Calculated properties

## pyroxene CaNiGe2O6, at a temperature of 600 K
r2SCAN+U results
wavenumber below which vibrational modes carry 50% of the heat current: 71 cm⁻¹
wavenumber below which vibrational modes carry 90% of the heat current: 218 cm⁻¹

## F8 Ge1 Sn2 (space group No. 12), holes
HSE06 + spin-orbit coupling results
maximum PF/τ at 300 K: 20 ×10¹⁰ W/(m K² s)
maximum PF/τ at 600 K: 24 ×10¹⁰ W/(m K² s)
maximum PF/τ at 900 K: 23 ×10¹⁰ W/(m K² s)

## Al0.52Hf0.38Si0.1O0.696N0.696 glass
r2SCAN+rVV10 results
remark: a learned potential made the glass; this method failed its lab check; its conductivities tend to be low
Allen–Feldman κ at 600 K: 1.04 W m⁻¹ K⁻¹

## Ag1 Cu3 Mn4 O12 (space group No. 204)
r2SCAN+U results
magnetic moment per atom: 0.08 μB per atom

## Au4 Ca1 Sc1 Zn2 (space group No. 166)
r²SCAN results
bulk modulus B_0: 74 GPa

## Ba2 N3 Ta1 (space group No. 15), (0 1 0) surface plane, 2 Ba termination above 2 N, 2 Ba and 2 N, from the bulk band edges
HSE06 results
E_vac − E_VBM: 2.68 eV

## B2 RhAl (space group Pm-3m)
r²SCAN results
lattice constant a: 2.978 Å
mass per unit volume: 8.168 g cm⁻³
mean nearest-neighbor separation: 2.579 Å
minimum first-shell distance around Rh: 2.579 Å
longest Rh–neighbour distance in the first coordination sphere: 2.579 Å
measured: a = 2.981 Å (B2), density = 8.1 g/cm³ (X-ray)

## Cu1 F6 Nb1 (space group No. 163)
r²SCAN results
principal EFG component V_zz at the Cu site: -0.015 ×10²¹ V/m²
electric field gradient asymmetry η at the copper nucleus: 0.00
magnitude of e²qQ/h at the Cu site: 0.078 MHz
highest ν_NQR(Cu): 0.039 MHz
principal EFG component V_zz at the Nb site: -0.32 ×10²¹ V/m²
electric field gradient asymmetry η at the niobium nucleus: 0.00

## Li3 O6 Sb1 Zn2 (space group No. 12), small hole polaron
r²SCAN results
E_trap: 0.65 eV
E_t − E_v: 1.75 eV
strain energy of the distorted lattice: 1.10 eV
barrier height for site-to-site hopping: 0.23 eV

## Ga2 Pd1 Pt3 Y2 (space group No. 156)
HSE06 results
theoretical band gap E_g: 0.00 eV

## NaI3O8 (space group P-4), interstitial O
HSE06 results
remark: further charges may be stable
(2+/+) defect level above the top of the valence band: 1.53 eV
(2+/+) defect level below the bottom of the conduction band: 3.12 eV
(+/2-) defect level above the top of the valence band: 2.12 eV
(+/2-) defect level below the bottom of the conduction band: 2.53 eV

## ordered In0.75Ga0.25P (space group No. 215), electrons in the conduction band
HSE06 + spin-orbit coupling results
Seebeck coefficient at 900 K and a carrier concentration of 1e+18 cm⁻³: -379 μV/K
Seebeck coefficient at 900 K and a carrier concentration of 1e+19 cm⁻³: -206 μV/K
Seebeck coefficient at 900 K and a carrier concentration of 1e+20 cm⁻³: -110 μV/K

## ZnBeSe2 (space group Pna21)
r²SCAN results
one-dimensional r.m.s. amplitude of vibration of zinc atoms at 0 K: 0.047 Å
one-dimensional r.m.s. amplitude of vibration of beryllium atoms at 0 K: 0.069 Å
one-dimensional r.m.s. amplitude of vibration of selenium atoms at 0 K: 0.040 Å

## B4 Co6 Fe1 Mn1 (space group No. 38)
PBEsol+DMFT results
largest long-lived d-shell local moment in the paramagnetic state: 2.332 μ_B
largest equal-time local magnetic moment of any d shell: 2.848 μ_B

## Nb2 Te6 Zr1 (space group No. 12)
r2SCAN+rVV10 results
resistivity–mean free path product along the worst axis: 195 ×10⁻¹⁶ Ω m²

## Hf3 Se1 (space group No. 63)
r²SCAN results
average Bader charge of Hf: 0.54 e
average Bader charge of Se: -1.62 e

## AgGaTe1.25S0.75 (space group No. 122), configurationally random alloy
HSE06 results
theoretical band gap with SOC: 1.28 eV
theoretical bowing constant of the band gap: 1.09 eV

## Ag3 Ca2 In1 Zn4 (space group No. 115)
r²SCAN results
average QTAIM atomic volume of Ca: 15.1 Å³
average QTAIM atomic volume of Ag: 25.2 Å³
average QTAIM atomic volume of Zn: 19.3 Å³
average QTAIM atomic volume of In: 24.1 Å³

## chalcopyrite zinc silicon phosphide
r2SCAN + spin-orbit coupling results
thermopower of the undoped material at 900 K assuming DOS-proportional scattering: -350 μV/K

## ordered Cs0.25K0.75H (space group No. 139)
r²SCAN results
remark: without LO-TO splitting
highest optical phonon frequency at Γ: 698 cm⁻¹

## Hf1 P4 Pd4 Ti1 Zr1 (space group No. 6)
r²SCAN results
plasma frequency ω_p: 0.91 eV
rms band velocity at the Fermi level: 2.15 ×10⁵ m/s
ρ_0 × λ: 141 ×10⁻¹⁶ Ω m²
lowest plasma frequency ω_p: 0.68 eV
maximum Drude plasma frequency: 1.06 eV
ρλ product along the best axis: 107 ×10⁻¹⁶ Ω m²

## InTe (indium monotelluride) (space group No. 12)
r2SCAN+rVV10 results
hole effective mass along a direction 12° from [10−1]: 0.12 m_0
hole effective mass along [010]: 0.33 m_0
hole mass 31° off the ab-plane normal: 1.4 m_0
measured: InTe (I4/mcm): hole mass = 0.2 m_e (in the basal plane, ARPES)

## ordered FeSb1.5As0.5 (space group No. 6)
r²SCAN results
on-site magnetic moment m_As: -0.03 μ_B

## VF4 (vanadium tetrafluoride) (space group No. 139)
r2SCAN+U+rVV10 results
m_e* (∥ ab): 31 m_0
effective mass of electrons along the crystallographic c axis: 21 m_0